[r²SCAN] Sr6Ti4IrNbV12O48 (P1): calculated band gap = 1.17 eV
[r2SCAN+rVV10 with HSE06 band edges] TiO₂(100) [P4₂/mnm] covered by K₂O(111), fit 2: ΔEv (K₂O relative to TiO₂) = 2.38 eV, ΔEc (K₂O relative to TiO₂) = 2.22 eV
[r²SCAN] SrPdCu (Imma): mean Sr Bader volume = 17.9 Å3, mean Pd Bader volume = 22.8 Å3, mean Cu Bader volume = 17.6 Å3
[PET-OMat-S (machine-learned potential)] Mg2LaCu2 (I4/mmm): ΔEf = -0.16 eV per atom
[r²SCAN] Hg₄Cu₄As₃P (I4mm): near-Fermi-level density of states (DOS, window half-width ≈ 0.4 eV) = 0.326 states/eV per atom
[r2SCAN+U+rVV10] alpha-CoC₂O₄·2H₂O: principal component of the electric field gradient at the cobalt site = 10.8 ×10²¹ V/m², (Vxx − Vyy)/Vzz at the Co site = 0.08, abs(CQ) for Co = 110 MHz, highest-frequency Co NQR line = 23.6 MHz, principal component of the electric field gradient at the carbon site = 3.55 ×10²¹ V/m², (Vxx − Vyy)/Vzz at the C site = 0.28
[r²SCAN] CaAg₄As₂ (R3̄m): Drude plasma frequency = 1.70 eV, RMS Fermi velocity = 4.93 ×10⁵ m/s, electrical resistivity times electron MFP = 88.3 ×10⁻¹⁶ Ω m², ωp,min = 1.68 eV, highest plasma frequency ωp in any direction = 1.74 eV, electrical resistivity times electron mean free path (ρ·λ) for transport along the best axis = 85.1 ×10⁻¹⁶ Ω m²
[BEEF-vdW] C14H20CuF12N2O2 (P2/c): maximum local spin moment = 0.541 μB
[r²SCAN] Cu₂HgSiTe₂S₂ (Fmm2): ΔEf = -0.28 eV per atom
[r2SCAN with HSE06 band edges] Sc₆WO₁₂ (R3̄), oxygen self-interstitial, in the growth that favours it most: energy of formation for net charge +2 with the electron chemical potential at the VBM = 1.07 eV, energy of formation for net charge +1 with the electron chemical potential at the VBM = 1.60 eV, energy of formation for net charge 0 with the electron chemical potential at the VBM = 2.72 eV, energy of formation for net charge -1 with the electron chemical potential at the VBM = 5.44 eV, energy of formation for net charge -2 with the electron chemical potential at the VBM = 6.69 eV
[r²SCAN] ZrAs₂O₇ (C2/c), at 300 K: lattice thermal conductivity = 4.8 W/(m K), isotope-pure lattice thermal conductivity (LTC) = 4.8 W/(m K), lattice thermal conductivity κL for 100 nm grains = 3.4 W/(m K), lattice heat diffusivity = 2.3 mm²/s, volumetric specific heat at constant volume = 2.08 MJ/(m³ K), heat-capacity-weighted anharmonic linewidth-to-frequency ratio in percent = 1.8
[GW (G0W0@r2SCAN)] BPS₄ (I222): calculated minimum direct band gap = 4.12 eV, quasiparticle renormalization factor Z at the VBM = 0.78, Z(CBM) = 0.80; vs measured: BPS4 (alloy, Ibam): band gap = 3.3 eV (UV-vis-NIR spectroscopy)
[r2SCAN with HSE06 band edges] Sm₂O₂(CN₂) (P3̄m1), nitrogen self-interstitial (remark: further charges may be stable): zero-phonon line (ZPL) for electron capture at q = 0 = 2.81 eV, reorganization energy for electron capture by the q = 0 defect = 1.40 eV, average phonon energy for electron capture in charge state 0 = 90 meV, classical CC-diagram barrier to nonradiative electron trapping by a defect of charge 0 = 0.36 eV, photoluminescence peak energy for radiative recombination of a conduction-band electron with the defect in charge state 0 = 1.42 eV, photoluminescence linewidth at room temperature for recombination of a conduction-band electron with the defect in charge state 0 = 0.86 eV
[r2SCAN+SOC] Sc₂AuTl (P4/mmm): ΔEf = -0.66 eV per atom
[r²SCAN] AgCuIn (I4mm), -3% biaxial strain in the (100) plane: c-axis length = 9.118 Å, ρ = 9.444 g cm⁻³, average nearest-neighbor distance = 2.745 Å, shortest center-to-vertex distance in the In coordination polyhedron = 2.784 Å, longest In–neighbour distance in the first coordination sphere = 3.474 Å, perpendicular strain ε⊥ along the (100) normal = 6.024 %
[rVV10] Pt₂VMo₂Se₁₀ (P3̄m1): calculated band gap = 0.00 eV
[r2SCAN+rVV10] C₁₂H₁₈ClNO₂ (P2₁): energy above hull (E_hull) = 136 meV per atom, atomisation energy per atom = 4.58 eV per atom, ρ = 1.30 g cm⁻³
[r2SCAN+rVV10] Si(110)/Ca₂Nb₂O₇(110) interface: work of separation (WoS) = 1.04 J/m^2, minimum distance across the interface d_min = 1.73 Å, interface dipole barrier = 1.16 eV
[r²SCAN] Re₅Si₃ (I4/mcm): ΔEf = -0.11 eV per atom; vs measured: formation enthalpy = -157.3 kJ/mol, or -0.2038 eV/atom (tetragonal, 298 K, uncertainty 62.8 kJ/mol)
[r²SCAN] CaSiAs2 (C2/c): ΔEf = -0.70 eV per atom
[r2SCAN+U] ZnNi₂IrO₆ (R3): root mean square atomic displacement (Zn, ∥ c, 298 K) = 0.096 Å, square root of the mean-square displacement (MSD) of Zn along an axis normal to c at 298 K = 0.075 Å, root mean square atomic displacement (Ni, ∥ c, 298 K) = 0.070 Å, square root of the mean-square displacement (MSD) of Ni along an axis normal to c at 298 K = 0.064 Å, root mean square atomic displacement (Ir, ∥ c, 298 K) = 0.057 Å, square root of the mean-square displacement (MSD) of Ir along an axis normal to c at 298 K = 0.054 Å
[HSE06] Ba5Er8Zn4O21 (I4/m) (remark: 4f levels left out): calculated minimum direct band gap = 4.99 eV
[r2SCAN+rVV10] Pm-3m PdCu3(111) on P63/mmc Cr2AlC(0001): work of separation (WoS) = 4.14 J/m^2, minimum distance across the interface d_min = 2.39 Å, work function difference (PdCu₃ minus Cr₂AlC) = 0.24 eV
[r2SCAN+SOC] HoB₄ (P4/mbm), holes (remark: The undoped crystal's own electrons and holes change the coefficient by 10 μV/K or more up to 10²¹ per cm³ at 300 K, up to 10²¹ at 600 K and up to 10²¹ at 900 K, and the second set's often at heavier doping and lower temperature too. Those values hang on the overlap, and on giving electrons and holes the same relaxation time. r2SCAN can close a real gap): thermoelectric power (TEP) at 900 K with doping of 1e+18 per cubic centimetre = 2 μV K⁻¹, thermoelectric power (TEP) at 900 K with doping of 1e+19 per cubic centimetre = 2 μV K⁻¹, thermoelectric power (TEP) at 900 K with doping of 1e+20 per cubic centimetre = 3 μV K⁻¹, thermoelectric power (TEP) at 900 K with doping of 1e+21 per cubic centimetre = 10 μV K⁻¹